1. ordered PdIn₀.₅Al₀.₅ [Fm3̄m, no. 225]: r2SCAN crystallographic density D_x 9.27 g cm⁻³, energy relative to competing phases 82 meV atom⁻¹, cohesive energy 4.22 eV atom⁻¹, electronic DOS g(E_F) 0.30 per eV per atom
2. dinickel boride (Ni₂B) [Fm3̄m, no. 225]: r2SCAN K_0 249 GPa; vs experimental value: Ni2B (I4/mcm): bulk modulus 236.8 GPa (powder, high-pressure X-ray diffraction)
3. beta-tin monosulfide [Cmcm, no. 63], ε = +1.6% along [010], all other strain components zero: HSEsol threshold energy for strong absorption (10 per micrometer) 1.620 eV, reflectance R at λ = 589 nm 47.10 %, real part of the complex refractive index at 589 nm 4.965, k (589 nm) 1.399, real part of the complex refractive index at 193 nm 1.349, k (193 nm) 2.150; vs experimental value: unstrained SnS (orthorhombic): refractive index 3.6 (single crystal, infrared, extrapolated to zero wavelength, excluding lattice and free-carrier parts, infrared reflection)
4. AgCu₂PS₄ [Pmn2₁, no. 31]: r²SCAN + spin-orbit coupling intrinsic a-axis conductivity normalised by the relaxation time τ at 900 K 0.00047 ×10¹⁸ per Ω m s, intrinsic σ/τ along b at 900 K 0.00027 ×10¹⁸ per Ω m s, relaxation-time-normalized electrical conductivity of the undoped crystal parallel to the c axis at 900 K 0.00034 ×10¹⁸ per Ω m s